Computed values

## monoclinic Sr2InReO6 (P21/c, monoclinic)
DFT-r2SCAN results
calculated density: 7.20 g/cm3
signed distance to the hull of all other phases (positive above): 33 meV atom⁻¹
E_coh: 5.45 eV per atom

## zincblende ZnTe, at 1 GPa
DFT-PBEsol results
second-order elastic constant C44: 33.13 GPa
isotropic Poisson ratio (VRH): 0.307
speed of sound (longitudinal, polycrystalline): 3.885 km/s
S-wave velocity of the polycrystalline material: 2.049 km/s
elastic Debye temperature θ_D: 226.2 K
measured: ZnTe (F-43m) at ambient pressure: C44 = 31.2 GPa (300 K), Poisson's ratio = 0.3 (isotropic average of measured elastic constants), longitudinal speed of sound = 3.8 km/s (298 K); ZnTe (cubic, F-43m) at ambient pressure: Debye temperature = 225 K (single crystal)

## trigonal Ni2MnS3 (P-3m1, trigonal)
r2SCAN+rVV10 results
net magnetic moment μ: 0.00 μB/atom

## NaLi2Zn3P3 (R3m)
DFT-HSE06 results
theoretical min. direct gap: 2.04 eV

## orthorhombic RbSbTeO6 (Imma, orthorhombic)
DFT-r2SCAN results
modulus of elasticity in shear: 89 GPa
elastic modulus (E): 216 GPa

## LuNiP (P63/mmc)
DFT-r2SCAN results
V/N: 15.8 Å³ per atom

## orthorhombic RbLaTi2O6 (Pmm2, orthorhombic)
DFT-r2SCAN results
net magnetic moment μ: 0.00 μB/atom

## zincblende LiBr
PBE0 results
theoretical minimum direct band gap: 6.747 eV
measured: LiBr (rock salt, Fm-3m): band gap = 7.6 eV (mostly low-temperature values)